Calculated properties

| compound | space group | system | theory | remark | result | experiment |
|---|---|---|---|---|---|---|
| monoclinic AgInW₂O₈ | P2/c | - | DFT-r2SCAN | - | highest phonon frequency ω_max 947 1/cm; first moment of the normalized phonon density of states 363 1/cm; Debye temperature from the first moment of the phonon density of states 696 K; widest phononic band gap 83 1/cm; vibrational energy at 0 K 67.4 meV/atom; specific isochoric heat capacity c_v at T = 298 K 0.315 J/(g K) | - |
| monoclinic SrSiS₃ | C2/m | - | DFT-r2SCAN | - | calculated a_V (lowest direct gap) -0.35 eV; modulus of hydrostatic compression 34.9 GPa | - |
| monoclinic ordered YTe₀.₂₅Se₀.₂₅S₀.₅ | P2/m | - | DFT-r2SCAN | - | bulk modulus B_0 82 GPa | - |
| 2H-CuFeO₂ | P6₃/mmc | temperature: 600 K | r2SCAN+U | - | lattice contribution to the thermal conductivity 9.9 W m-1 K-1; lattice thermal conductivity without isotope scattering 9.9 W m-1 K-1; phonon thermal conductivity for a grain size of 100 nm 6.4 W m-1 K-1; lattice contribution to the thermal diffusivity 2.9 mm²/s; heat capacity at constant volume (C_v) 3.39 MJ/(m³ K); heat-capacity-weighted anharmonic phonon linewidth as a percentage of frequency 4.5 | - |
| tetragonal ordered Hg₀.₅Cd₀.₅Te | P4̄m2 | point defect Te_Cd | r2SCAN+rVV10 with HSE06 band edges | further charges may be stable | ε(+2/+1) − E_v 0.13 eV; E_c − ε(+2/+1) 0.59 eV; ε(+1/0) − E_v 0.30 eV; donor ionization energy (+1/0) 0.42 eV | - |
| PbCuAsO4 | P-1 | - | DFT-HSE06 | - | calculated E_gap 3.29 eV | - |
| orthorhombic Pb₃SeTe₂ | Immm | using the Ba₃SeTe₂ cell parameters | PET-MAD-S 1.6 (machine-learned potential) | - | lowest Γ-point phonon frequency excluding acoustic modes (imaginary reported as negative) -82.12 1/cm | - |
| Co4Ni3Pd | P2/m | - | OFR2 | - | N(E) within ~0.2 eV of E_F 0.970 states/eV per atom; degree of spin polarisation around E_F -70.74 %; maximum spin magnetic moment on a single atom 1.793 Bohr magnetons | - |
| orthorhombic KHg₆ | Pnma | - | DFT-r2SCAN | - | partial DOS of Hg 5d states at E_F per eV and Hg atom 0.004 | - |
| tetragonal SrCuSF (101) | P4/nmm | S termination above CuF | DFT-r2SCAN | - | surface formation energy 0.66 J m-2 | - |
| alpha-Al₂O₃ | - | nearest-neighbor Ga_Al–N_O pair | DFT-HSE06 | Ga_Al–N_O(+4) may not be converged | ε(+4/+3) − E_v 0.27 eV; E_c − ε(+4/+3) 7.84 eV | - |
| monoclinic La₆Ge₂SbSe₃ | C2/m | - | r2SCAN+rVV10 | - | nearest-neighbour La–Ge distance 3.04 Å; nearest-neighbour La–Se distance 3.08 Å; nearest-neighbour La–Sb distance 3.16 Å | - |
| orthorhombic Cs₂PdH₃Cl | Amm2 | - | HSE06+BSE | - | lowest dipole-allowed exciton energy 2.599 eV | - |
| Li2Mn3CrO8 | C2/m | - | r2SCAN+U | - | E_hull 0.0 meV/atom; density 4.27 g/cm³ | - |
| tetragonal Mn₂CoAl₃ | P4/mmm | - | DFT-r2SCAN | - | N(E) within ~0.2 eV of E_F 0.383 states/eV per atom; degree of spin polarisation around E_F -29.17 %; maximum spin magnetic moment on a single atom 2.908 Bohr magnetons | - |
| Ba2Mg3Bi4 | Cmce | - | r2SCAN+rVV10 | - | partial DOS of Ba 5d states at E_F per eV and Ba atom 0.13; partial DOS of Bi 6s states at E_F per eV and Bi atom 0.011; partial DOS of Bi 6p states at E_F per eV and Bi atom 0.43 | - |
| monoclinic FeNiSb₆ | C2/m | - | DFT-HSE06 | - | calculated E_g (direct) 0.12 eV; calculated E_g (with SOC) 0.00 eV | FeNiSb6 (alloy, Im-3): band gap = 0.16 eV (approximate) |
| tetragonal CdO | I4/m | +2.4% [100] uniaxial strain | DFT-r2SCAN | - | lowest Γ-point phonon frequency excluding acoustic modes (imaginary reported as negative) 37.91 1/cm | - |
| tetragonal VCr₂Ge | P4₂/mmc | - | DFT-r2SCAN | - | absolute value of eQV_zz/h at the chromium nucleus 5.68 MHz; Cr NQR frequency ν_NQR (highest line) 3.17 MHz; EFG V_zz (Ge) -2.79 ×10²¹ V/m²; EFG asymmetry parameter η at the Ge site 0.56; absolute value of eQV_zz/h at the germanium nucleus 13.2 MHz; Ge NQR frequency ν_NQR (highest line) 2.15 MHz | - |
| cubic TiN (100) deposited on monoclinic Ga₄GeO₈ (001), lattice match 2 | - | - | r2SCAN+rVV10 | - | minimum distance across the interface d_min 2.07 Å; interfacial dipole shift -1.88 eV | - |
| hexagonal GeSb₄Te₇ (0001) | P3̄m1 | Te termination above Sb, Te and Ge, from the bulk band edges | DFT-HSE06 | - | E_vac − E_VBM 4.64 eV | - |
| Li2CuH3 | C2/c | - | DFT-r2SCAN | - | volume 8.7 A^3/atom | - |
| tetragonal LaOF (100)/monoclinic MgWO₄ (110) interface | - | - | r2SCAN+rVV10 with HSE06 band edges | - | valence band offset (LaOF relative to MgWO₄) 1.07 eV; conduction band offset (LaOF relative to MgWO₄) 2.65 eV | - |
| hexagonal SrSnSi₃O₉ | P6̄c2 | - | DFT-r2SCAN | - | EFG V_zz (Si) 2.50 ×10²¹ V/m²; EFG asymmetry parameter η at the Si site 0.63 | - |
| CeSnCl6 | P-31c | - | r2SCAN+rVV10 | - | volume 29.0 A^3/atom | - |
| trigonal SrCa₂N₂ (112̄0) | P3̄m1 | t_film = 7.9 Å | DFT-r2SCAN | - | calculated E_gap 0.87 eV | - |
| tetragonal CaY₂Sc | P4/mmm | - | DFT-r2SCAN | - | Curie–Weiss temperature -297 K; bandwidth of the spin-wave dispersion 561 meV; max. magnon speed 150 km/s | - |
| monoclinic Sr₃CeTh₂P₆ | C2/m | - | r2SCAN+rVV10 | - | average electron effective mass 27.00 m_e | - |
| orthorhombic BeGeN₂ | Pna2₁ | temperature: 600 K | DFT-r2SCAN | - | third- to second-order force ratio F_3/F_2 in percent at classical thermal displacements 16; four-phonon percentage of the total scattering rate of heat-carrying phonons 3; off-diagonal contribution to lattice thermal conductivity in percent 1 | - |
| La4Ga6O15 | Ima2 | - | DFT-HSE06 | - | E_f -2.64 eV atom⁻¹ | - |
| monoclinic BaUTe₄ | C2/m | temperature: 300 K | r2SCAN+rVV10 | - | third- to second-order force ratio F_3/F_2 in percent at classical thermal displacements 20; four-phonon percentage of the total scattering rate of heat-carrying phonons 11; off-diagonal contribution to lattice thermal conductivity in percent 11 | - |
| monoclinic C₁₃H₁₃N₃O₄ | P2₁ | - | r2SCAN+rVV10 | - | C 2p PDOS per atom integrated over occupied states 2.7; VBM-referenced center of mass of the occupied C 2p partial DOS -5.42 eV; H 1s PDOS per atom integrated over occupied states 0.6; VBM-referenced center of mass of the occupied H 1s partial DOS -6.92 eV; O 2p PDOS per atom integrated over occupied states 4.5; VBM-referenced center of mass of the occupied O 2p partial DOS -4.04 eV | - |